Simulation summary

* Co2NiAl in P4/mmm, -3% uniaxial strain along [110]: DFT-r2SCAN minimum optical phonon frequency ω_min at the Γ point (imaginary modes negative) 183.5 1/cm
* Ba₃Fe₂RhO₉ in P3̄m1, trigonal: r²SCAN+U average electron effective mass 1.70 mₑ
* Rb₂PbCr₂O₈ in R3̄m, rhombohedral, hole carriers: r²SCAN + spin-orbit coupling (remark: The holes are so heavy that they may hop rather than move in bands, which the calculation assumes) S at carrier concentration 1e+18 cm⁻³ and T = 900 K 823 uV/K, S at carrier concentration 1e+19 cm⁻³ and T = 900 K 625 uV/K, S at carrier concentration 1e+20 cm⁻³ and T = 900 K 426 uV/K, S at carrier concentration 1e+21 cm⁻³ and T = 900 K 224 uV/K
* fluorite-type strontium dichloride: GW (G0W0@r²SCAN) computed energy band gap 8.11 eV [measured: band gap = 7.5 eV (Cl K and L2)]
* WCo₂Pt in I4/mmm, tetragonal, at a pressure of 5 GPa: DFT-PBEsol a-axis lattice constant 4.230 Å, lattice parameter c 5.570 Å, calculated density 16.55 g/cc, average nearest-neighbor distance 2.532 Å, mean distance d_avg of the 14 nearest atoms from the W site 2.700 Å
* Y₈CN₃S₃ in R3̄m, rhombohedral: DFT-r2SCAN (remark: metallic, and in good metals electrons carry most of the heat) bulk modulus divided by modulus of rigidity 1.49, compressional wave velocity 6.47 km/s, speed of sound (transverse waves) 3.85 km/s, average sound velocity 4.26 km/s, T_Debye 477 K, κ_min 1.1 W/mK
* (110)-oriented Ir₂FeGa surface in Fm3̄m, cubic: DFT-r2SCAN E_vac − E_F 5.02 eV
* GaAl₄BP₆ in Cm, monoclinic, +1% [010] uniaxial strain: DFT (LDA) computed energy band gap 1.00 eV
* (112̄0)-oriented MgCrF₆ surface in P312, trigonal, 4.8 Å thick film: DFT-r2SCAN largest single-site spin moment (m_max) 1.654 Bohr magnetons
* Ta₃In in P4/mmm, tetragonal: optB88-vdW Debye temperature (elastic) 277.7 K
* Ta2NiTe5 in Cmcm: r²SCAN+rVV10 ρλ product along the least favorable axis 759 ×10⁻¹⁶ Ω m²
* La₂Au₆Al in P3̄m1, trigonal, +0.8% [0001] uniaxial strain: DFT-HSE06 V/N 21.8 A^3/atom
* In₂Ga₅AlN₈ in P3m1, trigonal: DFT-r2SCAN (remark: without LO-TO splitting) highest phonon wavenumber at q = 0 (without LO–TO splitting) 791 1/cm
* Pt₂InGa in P2₁/m, monoclinic: DFT-r2SCAN electronic density of states N(E_F) with SO coupling 0.26 per eV per atom
* orthorhombic Sb2Se3 in Pnma, In on Sb's site, site 4c at 0.36 0.25 0.96, in the growth that favours it most: r²SCAN+rVV10 with HSE06 band edges (remark: further charges may be stable) formation energy in the 0 charge state with the Fermi level at the valence band maximum 0.49 eV, formation energy in the -1 charge state with the Fermi level at the valence band maximum 1.91 eV, formation energy in the -2 charge state with the Fermi level at the valence band maximum 2.82 eV
* Pd₅Zn₂ in C2/c, monoclinic: DFT-r2SCAN plasma frequency ω_p 3.88 eV, root mean square (RMS) electron velocity on the Fermi surface 4.65 ×10⁵ m/s, figure of merit ρ_0λ 16.6 ×10⁻¹⁶ Ω m², lowest Drude plasma frequency 3.50 eV, largest principal value of ω_p 4.19 eV, best-axis ρλ 14.8 ×10⁻¹⁶ Ω m²